r2SCAN meta-GGA run on Ti3CN2 in Immm finished: CIELAB lightness L* = 58, CIE a* = 4, color parameter b* = -5, C* value in CIELAB color space = 6
rVV10 run on tetradymite-type Sb2SeTe2 in R-3m, under an applied pressure of 1 GPa (remark: without LO-TO splitting) finished: ω_max(Γ) = 170 cm^-1 [observed: Sb2SeTe2 (rhombohedral tetradymite-type, R-3m) at ambient pressure: highest zone-centre phonon 168 cm⁻¹ (300 K, polarised micro-Raman)]
DFT (PBEsol) run on Sr2CaPbTe4 in P2/m, +0.5% uniaxial deformation along [001] finished: V/N = 34.4 Å3/atom
r2SCAN meta-GGA run on MoSn3S6Se2 in C2/m finished: average nearest-neighbor distance at the 6-coordinate Mo site = 2.474 Å
DD-RSH-CAM run on Ba2Si3O8 in P21/c, interstitial H finished: (-/+) level relative to the valence band maximum = 6.10 eV, (-/+) level's depth below the conduction band minimum = 2.65 eV
r2SCAN+rVV10 run on C2/m Al2O3(100) on F-43m ZnTe(110) finished: work of separation W_sep = 0.211 J m⁻², smallest cross-interface atomic separation = 3.23 Å, interface dipole (ID) = 0.0954 eV
r2SCAN+rVV10 run on Rb2PaI5Cl in I4mm finished: electron DOS mass mde = 15 m₀, Nc at 300 K = 1.5e+21 cm^-3, separation between the lowest conduction band and the next one of the same spin = 0.00 eV, effective hole mass for density of states calculations = 20 m₀, hole effective density of states (Nv) at 300 K = 2.3e+21 cm^-3, E(VB) − E(VB−1) in the spin channel of the valence-band maximum = 1.43 eV
r2SCAN shifted to the HSE06 gap run on beta-MgMoO4 in C2/m finished: refractive index at 589 nm at 36° to the c axis = 1.96, b-axis refractive index at 589 nm = 1.98, refractive index at 589 nm in a direction 53° from the a axis = 2.00 [observed: refractive index 1.83 (powder, at 589 nm, middle principal value, grain immersion in white light)]
r2SCAN meta-GGA run on Cs2IrF6 in Fm-3m, +3% biaxial strain in the (111) plane, other dimensions held (remark: doubtful) finished: near-Fermi-level density of states (DOS, window half-width ≈ 0.2 eV) = 0.917 states/eV per atom
r2SCAN+rVV10 run on Bi2Te3(0001) with a rhombohedral InSe(0001) overlayer finished: work of separation W_sep = 0.216 J m⁻², smallest cross-interface atomic separation = 3.57 Å, interface dipole (ID) = 0.0101 eV
r2SCAN+rVV10 run on Cd7(BF4)2S6 in P1, no spin finished: V/N = 18.6 Å3/atom
r2SCAN meta-GGA run on La5Ge2Sb in I4/mcm finished: magnetization = 0.17 T, Fermi-level spin polarization = 48 %
r2SCAN+rVV10 run on RbKNa2S2 in P4mm finished: electron DOS mass mde = 0.31 m₀, Nc at 300 K = 4.4e+18 cm^-3, E_CB2 − E_CB1 = 1.20 eV, valence-band hole effective mass = 2.4 m₀, effective hole mass for density of states calculations = 4.5 m₀, hole effective density of states (Nv) at 300 K = 2.4e+20 cm^-3
r2SCAN+rVV10 run on Ga3AlBr6 in Cmc21 finished: ⟨q_Bader⟩(Ga) = 0.68 e, ⟨q_Bader⟩(Al) = 2.36 e, ⟨q_Bader⟩(Br) = -0.73 e
r2SCAN meta-GGA run on (112)-oriented SrLaPt6P2 surface in P2/m (remark: on (112), C next to Pt and Sr, O to La and Pt) finished: r²SCAN co-adsorption energy of adjacent CO2 fragments = -0.24 eV
r2SCAN with HSE06 band edges run on columbite-type MgV2O6, Mo-on-vanadium substitution (Mo_V), at the allowed chemical potentials that minimize its formation energy (remark: further charges may be stable) finished: defect formation energy at the valence band maximum (q = 0) = 0.10 eV
r2SCAN+rVV10 run on ZrTe5 in Cm finished: calculated minimum direct band gap = 0.71 eV, calculated Eg (with SOC) = 0.16 eV [observed: ZrTe5 (Cmcm): optical gap 0.07 eV (single crystal, sample B, sample-dependent absorption onset, optical conductivity); ZrTe5 (phase not stated): band gap 0.01 eV (single crystal, 3e+16 carriers per cm³, approximate, self-flux grown, resistivity peak at 80 K, magneto-optical transmission)]
r2SCAN meta-GGA run on Y2ScHfP4 in P2/m finished: ⟨q_Bader⟩(Y) = 1.80 e, ⟨q_Bader⟩(Sc) = 1.70 e, ⟨q_Bader⟩(Hf) = 1.93 e, ⟨q_Bader⟩(P) = -1.81 e
r2SCAN meta-GGA run on Zr2CuSb in P2_1/m finished: N(EF) with SOC = 0.71 per eV per atom
r2SCAN meta-GGA run on Y2Mn2O7 in Fd-3m finished: density ρ = 5.47 g/cc, energy above the convex hull of competing phases = -79 meV per atom, cohesive energy of the solid = 6.08 eV per atom
r2SCAN meta-GGA run on NbVMn2 in P4/mmm finished: 4d-projected local density of states at the Fermi level per eV per niobium atom = 0.77, 3d-projected local density of states at the Fermi level per eV per vanadium atom = 0.40, 3d-projected local density of states at the Fermi level per eV per manganese atom = 0.60
r2SCAN meta-GGA run on HgGaF6 in P-1 finished: magnetic moment = 0.12 μB/atom
r2SCAN meta-GGA run on TiFeNiPt in Pmmm finished: resistivity–mean free path product along the worst axis = 18.5 ×10⁻¹⁶ Ω m², transport spin polarisation = -46 %
r2SCAN meta-GGA run on CaMgNi4 in F-43m finished: 3d-projected local density of states at the Fermi level per eV per calcium atom = 0.32, 3d-projected local density of states at the Fermi level per eV per nickel atom = 0.81
r2SCAN meta-GGA run on BaSnGe3O9 in P-6c2 finished: me* in the ab plane = 0.42 m₀, c-axis electron effective mass = 0.37 m₀
r2SCAN meta-GGA run on Ca4Ag5Au2 in P2/m finished: calculated Eg (with SOC) = 0.00 eV
r2SCAN+rVV10 run on C30H26MnN4O4S2 in P-1 finished: CBM effective mass = 13.00 m₀
r2SCAN meta-GGA run on Au3In2Ga2 in C2/m finished: electronic density of states at the Fermi level N(EF) = 0.33 per eV per atom
r2SCAN meta-GGA run on Pd3S4 in Fd-3m finished: optical dielectric constant (real part, 633 nm) = -7.1, imaginary part of the relative permittivity at 633 nm = 23
r2SCAN meta-GGA run on Y4IrIn in F-43m finished: logarithmic derivative of the magnetic moment with respect to volume = 7.75, K = 68.1 GPa
r2SCAN meta-GGA run on ZnBeTe2 in I-42d finished: density ρ = 5.38 g/cc, energy above the convex hull of competing phases = 7 meV per atom, cohesive energy of the solid = 2.96 eV per atom
r2SCAN+rVV10 run on (NH4)2K10NaZn6RhF28 in P1 finished: formation energy per atom = -2.42 eV per atom